Q: What does DFT-r2SCAN give for the (10-11) surface of La-Y-Al compound LaY4Al2 in R-3m (t_film = 9.0 Å)?
A: The density of states within about 0.2 eV of the Fermi level is 1.115 states/eV per atom.

In the lab, YSF (P63/mmc) shows a volume of 19.88 Å³/atom (diffraction).
Q: What does DFT-r2SCAN give for yttrium sulfofluoride in P4/nmm?
A: The volume is 19.3 Å³/atom.

Task: estimate the DFT-r2SCAN result for CaMg9Au3 in C2/m.
Answer: interband ε2 (0.5 eV) 140, interband ε2 (0.75 eV) 74, interband ε2 (1 eV) 37, interband ε2 (1.25 eV) 26, interband ε2 (1.5 eV) 18 and interband ε2 (2 eV) 12

Task: estimate the DFT-r2SCAN result for Fe6Co2N in I4/mmm.
Answer: interband ε2 (3 eV) 16 and interband ε2 (5 eV) 5.9

Task: estimate the DFT-r2SCAN result for the Ta-Nb-Ir compound TaNb4Ir5 in P4/mmm.
Answer: field gradient's asymmetry (Ta) 0.00

Q: What does DFT-HSE06 give for the copper gallium aluminum sulfide Cu2GaAlS4 in I-42m?
A: The calculated band gap is 2.20 eV.

Task: estimate the DFT-r2SCAN result for SrAu2InAl in P4/nmm.
Answer: quadrupole coupling size (In) 94.1 MHz, highest NQR line (In) 15.7 MHz, field gradient Vzz (Al) -0.73 ×10²¹ V/m², field gradient's asymmetry (Al) 0.00, quadrupole coupling size (Al) 2.58 MHz and highest NQR line (Al) 0.774 MHz

Q: What does r2SCAN+rVV10 give for C5H5Cl2CuNO in P21/c?
A: The electrons per atom (filled shells, N 2p) is 2.6, the band centre from the valence band top (filled shells, N 2p) is -7.31 eV, the electrons per atom (filled shells, H 1s) is 0.7, the band centre from the valence band top (filled shells, H 1s) is -6.21 eV, the electrons per atom (filled shells, Cu 3d) is 9.3 and the band centre from the valence band top (filled shells, Cu 3d) is -1.88 eV.

Task: estimate the DFT-r2SCAN result for Y5RuPd2 in Pbam.
Answer: unscreened plasma energy of free electrons 2.09 eV, least unscreened plasma energy over polarisations 1.69 eV, lowest plasmon 11.28 eV, plasmonic quality −ε1/ε2 at 633 nm 0.04, sunlight absorbed by an opaque piece 44 % and daylight through a 10 nm film 31 %

Q: What does r2SCAN+rVV10 give for C8H12O4 in P-1?
A: The mean Bader charge (C) is 0.39 e, the mean Bader charge (H) is 0.14 e and the mean Bader charge (O) is -1.19 e.

In experiments on unstrained CaF2 (fluorite, Fm-3m), the highest zone-centre phonon is 320 cm⁻¹ (Raman spectroscopy).
Task: estimate the r2SCAN+D4 result for calcium difluoride in Fm-3m (-1% strain applied along the [110] axis) (remark: without LO-TO splitting).
Answer: highest zone-center phonon frequency 336 cm-1

Task: estimate the DFT-HSE06 result for H in an interstitial position (H_{i}) in strontium calcium zinc phosphide SrCaZnP2 in Cmc21.
Answer: transition level above valence band (+1/-1) 0.83 eV and transition level below conduction band (+1/-1) 0.18 eV

Task: estimate the DFT-HSE06 result for the lanthanum silver telluride La5AgTe8 in I-4.
Answer: electronic permittivity 10.4, refractive index 3.23, birefringence 0.042, reflectance below the gap 0.278 and electronic polarisability 80.8 Å³ per formula unit

Q: What does DFT-r2SCAN give for Au4Sc3Ge2Si2 in Immm?
A: The permittivity at 633 nm (ε1) is 9.8 and the permittivity at 633 nm (ε2) is 23.

Q: What does r2SCAN + SOC give for the indium selenide InSe2 in C2/m (remark: The undoped crystal's own electrons and holes change the coefficient by 10 μV/K or more up to 10¹⁸ per cm³ at 600 K and up to 10¹⁹ at 900 K, and the second set's often at heavier doping and lower temperature too. Those values, of which some even have their sign reversed, hang on the gap, and on giving electrons and holes the same relaxation time. r2SCAN usually makes a gap too narrow. HSE06 gives these bands a gap of 0.87 eV)?
A: The undoped conductivity over relaxation time (third, 300 K) is 3e-05 ×10¹⁸ per Ω m s, the undoped conductivity over relaxation time (third, 600 K) is 0.012 ×10¹⁸ per Ω m s and the undoped conductivity over relaxation time (third, 900 K) is 0.13 ×10¹⁸ per Ω m s.

Q: What does r2SCAN+rVV10 with HSE06 band edges give for the As vacancy (V_{As}) in Ga4HgAs4Se in R3m (site at 0 0 0.05, multiplicity 3, Wyckoff letter a) (remark: further charges may be stable)?
A: The transition level above valence band (+1/0) is 0.31 eV, the transition level below conduction band (+1/0) is 0.68 eV, the transition level above valence band (0/-1) is 0.57 eV and the transition level below conduction band (0/-1) is 0.41 eV.

Task: estimate the DFT-r2SCAN result for the indium aluminum sulfide InAl4S7 in Pmn21 (evaluated at temperature T = 300 K).
Answer: frequency below which heat is carried (50%) 32 cm-1 and frequency below which heat is carried (90%) 141 cm-1

Q: What does r2SCAN+rVV10 give for WTe2/WTeS bilayer?
A: The binding energy is 17.89 meV/Å², the spacing is 3.609 Å and the interface dipole is -0.138 eV.

Q: What does DFT-HSE06 give for the lithium calcium aluminum nitride LiCaAlN2 in P21/c?
A: The calculated least direct gap is 4.04 eV and the calculated band gap with spin-orbit coupling is 4.02 eV.

Q: What does r2SCAN+rVV10 give for the silver gallium phosphide Ag3Ga2P3 in P-4?
A: The formation energy is -0.17 eV/atom.

Task: estimate the DFT-HSE06 result for the zirconium palladium silicide Zr2PdSi2 in Immm.
Answer: lowest optical phonon at the zone centre (negative if imaginary) 138.5 cm⁻¹

Task: estimate the DFT-r2SCAN result for hollandite-type Ru6BaO12.
Answer: electrons per atom (filled shells, Ba 5p) 5.9, band centre from the Fermi level (filled shells, Ba 5p) -12.83 eV, electrons per atom (filled shells, Ru 4d) 6.1, band centre from the Fermi level (filled shells, Ru 4d) -3.22 eV, electrons per atom (filled shells, O 2p) 4.8 and band centre from the Fermi level (filled shells, O 2p) -5.11 eV

Task: estimate the DFT-r2SCAN result for Cs2SrV2O7 in C2/c.
Answer: formation energy -2.74 eV/atom

Measurements on BiVO4 (pucherite, Pbcn) find a density of 6.57 g/cm³.
Q: What does DFT-r2SCAN give for tetragonal scheelite bismuth vanadium tetraoxide?
A: The density is 7.06 g/cm³, the energy above competing phases is -62 meV/atom and the cohesive energy is 5.17 eV/atom.

Q: What does DFT-r2SCAN give for CePt2B in P6222?
A: The field gradient Vzz (B) is 0.89 ×10²¹ V/m², the field gradient's asymmetry (B) is 0.56, the quadrupole coupling size (B) is 0.871 MHz and the highest NQR line (B) is 0.458 MHz.

Q: What does r2SCAN with HSE06 band edges give for O on P's site in MgCdSi2P4 in I-4?
A: The zero phonon line (hole capture at charge 0) is 1.25 eV, the relaxation energy (hole capture at charge 0) is 0.55 eV, the mean phonon energy (hole capture at charge 0) is 27 meV, the classical barrier to nonradiative capture (hole capture at charge 0) is 0.23 eV, the emission peak if radiative (hole capture at charge 0) is 0.71 eV and the emission width at 300 K (hole capture at charge 0) is 0.41 eV.

Task: estimate the DFT-r2SCAN result for the La-Ga compound La3Ga2 in I4/mmm (in the unit cell of La3Cd2).
Answer: lowest optical phonon at the zone centre (negative if imaginary) 45.25 cm⁻¹

Task: estimate the DFT-r2SCAN result for Zn3B7O13F in R3c.
Answer: highest phonon frequency 1432 cm-1, highest longitudinal phonon frequency at gamma 1432 cm-1, mean phonon frequency 620 cm-1, Debye temperature of the mean phonon frequency 1189 K, widest phonon gap 157 cm-1 and zero point energy 115.2 meV/atom

Q: What does DFT-HSE06 give for Ag5AsO4Se in P4/nmm?
A: The calculated band gap is 1.11 eV.

Q: What does DFT-r2SCAN give for the titanium selenide Ti3Se in I-4?
A: The reflectance (450 nm) is 51 %, the reflectance (550 nm) is 56 %, the reflectance (633 nm) is 57 % and the reflectance (650 nm) is 58 %.

Task: estimate the DFT-r2SCAN result for the Zr-W-Au compound Zr2WAu in P4/mmm.
Answer: formation energy -0.27 eV/atom

Task: estimate the r2SCAN+rVV10 result for ScPTe in Pmmn.
Answer: layer spacing in the crystal 10.26 Å and shortest contact between layers 4.13 Å